DFT results

alpha-AgGaO2 (R-3m), +1.5% biaxial strain in the (0001) plane
functional: HSE06
computed band gap: 2.0 eV
expt.: unstrained AgGaO2 (R-3m): optical gap 2.4 eV (powder, optical onset)

La3NiAl4 (Pmmn)
functional: r2SCAN
width of hyperbolic range: 0.00 eV
mean interband ε2 from 800 to 2500 nm: 38

SrLaCuSe3 (Pnma)
functional: r2SCAN+rVV10
volume: 25 Å³/atom

RbAc2CoO5 (P4/mbm)
functional: r2SCAN+U
electrons per atom (filled shells, Rb 4p): 5.9
band centre from the valence band top (filled shells, Rb 4p): -9.56 eV
electrons per atom (filled shells, Co 3d): 7.0
band centre from the valence band top (filled shells, Co 3d): -3.57 eV
electrons per atom (filled shells, Ac 6d): 1.1
band centre from the valence band top (filled shells, Ac 6d): -2.18 eV

hexagonal CaP (10-10)/monoclinic Nb2O5 (100) junction
functional: r2SCAN+rVV10 with HSE06 band edges
valence offset (film less substrate): 3.99 eV
conduction offset (film less substrate): 0.91 eV

AgAlTeS (I2_12_12_1)
functional: r2SCAN+rVV10
remark: has imaginary modes
most imaginary phonon frequency: -12 cm-1
highest phonon frequency: 455 cm-1
highest longitudinal phonon frequency at gamma: 455 cm-1

Ca2PbHfO6 (P2_1/c)
functional: r2SCAN
mean electron effective mass: 0.60 m_e

InAlSiO5 (Pnma)
functional: r2SCAN
density: 4.54 g/cm³
energy above competing phases: 85 meV/atom
cohesive energy: 5.78 eV/atom